{"formula": "Ba₃Rh₂HfO₉", "sg": "P-3m1", "xc": "DFT-r2SCAN", "energy above hull [meV/atom]": 39, "cohesive energy [eV/atom]": 5.68, "states at Fermi level [per eV per atom]": 0.53, "unenhanced Sommerfeld coefficient [mJ/(mol K²)]": 18.9, "density [g/cm³]": 7.80, "formation energy with spin-orbit coupling [eV/atom]": -2.424}
{"formula": "CrPt6Sb", "sg": "P4/mmm", "xc": "DFT-r2SCAN", "energy above hull [meV/atom]": 59, "cohesive energy [eV/atom]": 5.26, "states at Fermi level [per eV per atom]": 0.96, "unenhanced Sommerfeld coefficient [mJ/(mol K²)]": 18.08, "density [g/cm³]": 17.73, "formation energy with spin-orbit coupling [eV/atom]": -0.216}
{"formula": "SrVOSe₂", "sg": "C2/m", "xc": "DFT-r2SCAN", "energy above hull [meV/atom]": 98, "cohesive energy [eV/atom]": 4.79, "states at Fermi level [per eV per atom]": 0.28, "unenhanced Sommerfeld coefficient [mJ/(mol K²)]": 3.30, "density [g/cm³]": 5.31}
{"formula": "Ca₃CuGe₂", "sg": "Pnma", "xc": "DFT-r2SCAN", "energy above hull [meV/atom]": 35, "cohesive energy [eV/atom]": 3.57, "states at Fermi level [per eV per atom]": 0.61, "unenhanced Sommerfeld coefficient [mJ/(mol K²)]": 8.58, "density [g/cm³]": 3.69}
{"formula": "Zr₂Fe₃Rh", "sg": "P6₃/mmc", "xc": "DFT-r2SCAN", "energy above hull [meV/atom]": 71, "cohesive energy [eV/atom]": 5.46, "states at Fermi level [per eV per atom]": 0.76, "unenhanced Sommerfeld coefficient [mJ/(mol K²)]": 10.68, "density [g/cm³]": 8.23}
{"formula": "CuAu₈Ga₂", "sg": "C2/m", "xc": "DFT-r2SCAN", "energy above hull [meV/atom]": 46, "cohesive energy [eV/atom]": 3.41, "states at Fermi level [per eV per atom]": 0.26, "unenhanced Sommerfeld coefficient [mJ/(mol K²)]": 6.8, "density [g/cm³]": 14.91, "formation energy with spin-orbit coupling [eV/atom]": -0.054}
{"formula": "BaRh₂GaGe", "sg": "I4mm", "xc": "DFT-r2SCAN", "energy above hull [meV/atom]": 10, "cohesive energy [eV/atom]": 4.70, "states at Fermi level [per eV per atom]": 0.34, "unenhanced Sommerfeld coefficient [mJ/(mol K²)]": 4.05, "density [g/cm³]": 7.63}
{"formula": "Ag₃Te₂Cl₂", "sg": "C2/m", "xc": "r2SCAN+rVV10", "energy above hull [meV/atom]": 36, "cohesive energy [eV/atom]": 2.82, "states at Fermi level [per eV per atom]": 0.31, "unenhanced Sommerfeld coefficient [mJ/(mol K²)]": 5.11, "density [g/cm³]": 6.24, "formation energy with spin-orbit coupling [eV/atom]": -0.367}
{"formula": "YPtCu", "sg": "Cmcm", "xc": "DFT-r2SCAN", "energy above hull [meV/atom]": 41, "cohesive energy [eV/atom]": 5.43, "states at Fermi level [per eV per atom]": 0.45, "unenhanced Sommerfeld coefficient [mJ/(mol K²)]": 3.18, "density [g/cm³]": 10.34, "formation energy with spin-orbit coupling [eV/atom]": -0.844}
{"formula": "TaMnB", "sg": "Pmma", "xc": "DFT-r2SCAN", "energy above hull [meV/atom]": 37, "cohesive energy [eV/atom]": 6.35, "states at Fermi level [per eV per atom]": 0.30, "unenhanced Sommerfeld coefficient [mJ/(mol K²)]": 2.13, "density [g/cm³]": 12.44, "formation energy with spin-orbit coupling [eV/atom]": -0.556}
{"formula": "La₂ZrIrAs₂O₂", "sg": "P-4m2", "xc": "DFT-r2SCAN", "energy above hull [meV/atom]": 108, "cohesive energy [eV/atom]": 6.26, "states at Fermi level [per eV per atom]": 0.19, "unenhanced Sommerfeld coefficient [mJ/(mol K²)]": 3.52, "density [g/cm³]": 7.89, "formation energy with spin-orbit coupling [eV/atom]": -2.251}
{"formula": "CeIrIn5", "sg": "P4/mmm", "xc": "DFT-r2SCAN", "energy above hull [meV/atom]": 0.0, "cohesive energy [eV/atom]": 3.82, "states at Fermi level [per eV per atom]": 0.50, "unenhanced Sommerfeld coefficient [mJ/(mol K²)]": 8.19, "density [g/cm³]": 9.09, "formation energy with spin-orbit coupling [eV/atom]": -0.520, "lab value": "Sommerfeld coefficient 749 mJ/(mol K²) (normal state, extrapolated to 0 K)"}
{"formula": "La₄GeSiN", "sg": "Cmcm", "xc": "DFT-r2SCAN", "energy above hull [meV/atom]": 62, "cohesive energy [eV/atom]": 5.11, "states at Fermi level [per eV per atom]": 0.46, "unenhanced Sommerfeld coefficient [mJ/(mol K²)]": 7.63, "density [g/cm³]": 5.75}
{"formula": "full-Heusler Co₂TiSn", "xc": "DFT-r2SCAN", "energy above hull [meV/atom]": 0.0, "cohesive energy [eV/atom]": 4.72, "states at Fermi level [per eV per atom]": 0.21, "unenhanced Sommerfeld coefficient [mJ/(mol K²)]": 2.00, "density [g/cm³]": 8.50, "formation energy with spin-orbit coupling [eV/atom]": -0.372, "lab value": "density 8.49 g/cm³ (AlCu2Mn type, X-ray density), formation enthalpy -154 kJ/mol (powder, 298 K, high-temperature direct synthesis calorimetry)"}
{"formula": "CoPdP", "sg": "P4/nmm", "xc": "DFT-r2SCAN", "energy above hull [meV/atom]": 0.0, "cohesive energy [eV/atom]": 4.62, "states at Fermi level [per eV per atom]": 0.23, "unenhanced Sommerfeld coefficient [mJ/(mol K²)]": 1.62, "density [g/cm³]": 8.75}
{"formula": "Sc6Mg2N", "sg": "Fm-3m", "xc": "DFT-r2SCAN", "energy above hull [meV/atom]": 33, "cohesive energy [eV/atom]": 4.07, "states at Fermi level [per eV per atom]": 0.67, "unenhanced Sommerfeld coefficient [mJ/(mol K²)]": 14.13, "density [g/cm³]": 2.90}